Calculations on Al7N3Sb4 [R3] (at the lattice parameters of Ga7N3Sb4) with PET-OMat-S (machine-learned potential) yield a lowest optical phonon frequency at Γ (imaginary shown as negative) of 83.81 cm^-1. With PBEsol, we obtain for rhombohedral LaAlO3 [R-3c] a lowest optical phonon frequency at Γ (imaginary shown as negative) of 28.19 cm^-1, a one-third of the trace of the high-frequency dielectric tensor of 4.781, a long-wavelength index of refraction (isotropic average) of 2.187 and an optical anisotropy Δn (ne − no) of -0.018. Experiment gives it an electronic permittivity of 4.51 (perovskite, single crystal, FTIR reflectivity with factorized TO-LO fit) and a refractive index of 2 (at 1240 nm, spectroscopic ellipsometry). Calculations on GeBiTe2Se [C2] ((001) plane strained biaxially by +1%) with r2SCAN+D3(BJ) yield a lowest optical phonon frequency at Γ (imaginary shown as negative) of 25.56 cm^-1. Calculations on In2GaTeSe2 [P3m1] (under uniaxial strain of -0.8% in the [11-20] direction) with PET-OMAD-S+D3(BJ) (machine-learned potential) yield a lowest optical phonon frequency at Γ (imaginary shown as negative) of 13.03 cm^-1. Calculations on hexagonal MoP ([1-100] axis strained by +2.4%, remaining dimensions unchanged) with rVV10 yield a lowest optical phonon frequency at Γ (imaginary shown as negative) of 362.7 cm^-1. With PBEsol, we obtain for VPd2 [Cmcm] a lowest optical phonon frequency at Γ (imaginary shown as negative) of 110.3 cm^-1. With WC, we obtain for AuF3 [P6322] a lowest optical phonon frequency at Γ (imaginary shown as negative) of 92.65 cm^-1. With PBEsol, we obtain for ZrNiCuAl [F-43m] a lowest optical phonon frequency at Γ (imaginary shown as negative) of 121.2 cm^-1, an EPC constant λ of 0.417 and an electronic mean free path at T = 300 K of 4.911 nm. With BEEF-vdW, we obtain for CaPd2Sn [R-3m] a lowest optical phonon frequency at Γ (imaginary shown as negative) of 69.75 cm^-1. With PET-OMat-S (machine-learned potential), we obtain for BaPdTe [F-43m] a lowest optical phonon frequency at Γ (imaginary shown as negative) of 32.23 cm^-1. Calculations on YLu2Hg3 [P4/mmm] with SevenNet-l3i5 (machine-learned potential) yield a lowest optical phonon frequency at Γ (imaginary shown as negative) of 30.88 cm^-1. With HSE06, we obtain for Sr3PtO4 [I4/mmm] (at the lattice parameters of Ba3PtO4) a lowest optical phonon frequency at Γ (imaginary shown as negative) of -128.9 cm^-1. With SevenNet-l3i5 (machine-learned potential), we obtain for Rb2Ga2SeTe3 [C2] a lowest optical phonon frequency at Γ (imaginary shown as negative) of 28.67 cm^-1. With PBEsol, we obtain for Ti4PtLi [P4/mmm] ((110) plane strained biaxially by -1.6%) a lowest optical phonon frequency at Γ (imaginary shown as negative) of 113.9 cm^-1. Calculations on SbBr3 [P-1] with rVV10 yield a lowest optical phonon frequency at Γ (imaginary shown as negative) of 22.64 cm^-1. Calculations on Au3Ag2 [C2/m] (+2.4% biaxial strain in the (001) plane, other dimensions held) with r2SCAN yield a lowest optical phonon frequency at Γ (imaginary shown as negative) of 53.65 cm^-1.